Crystal, Space group, Case, Theory, Cell volume per atom [Å³/atom], measured
HI, "P4̄2₁c, no. 114", -, r²SCAN+rVV10, 28.3, HI (C2/c): volume = 28.91 Å³/atom (diffraction)
zinc blende CdSe, -, -1.6% uniaxial strain along [001], bond-order (force field), 27.5, unstrained CdSe (P63mc): volume = 28.05 Å³/atom (diffraction)
CsAlS₂, "C2/c, no. 15", -, r²SCAN+rVV10, 30.1, -
zircon-type LuPO4, I41/amd, -, PBE, 11.8, "volume = 11.44 Å³/atom (298 K, diffraction)"
Na₂MgHgP, "P4/nmm, no. 129", -, r²SCAN+rVV10, 24.0, -
KAcTc₂O₆, "Fm3̄m, no. 225", -, r²SCAN+rVV10, 12.5, -
TaVRe, "I4mm, no. 107", -, r²SCAN, 15.2, -
CaCrHO₂, "P4₂/mnm, no. 136", -, r²SCAN+rVV10, 10.4, -
CoRhO2, R-3m, -, r²SCAN, 9.9, -
ZrW₃O₈, "P4̄m2, no. 115", -, PBE, 12.1, -
rock salt LaTe, -, -, PBE, 34.4, volume = 33.22 Å³/atom (diffraction)
BaBiCuS3, Cmcm, -, r²SCAN+rVV10, 23.7, -
InBN₂, "P4̄m2, no. 115", -, PET-MAD-S 1.6 (machine-learned potential), 9.9, -
Ra₂Ba₂Hg, "Immm, no. 71", -, r²SCAN+rVV10, 54.4, -
SrMg₇P, "I4mm, no. 107", -, r²SCAN, 23.5, -
Mn(BF₄)F, "I4̄, no. 82", -, r²SCAN+U, 12.1, -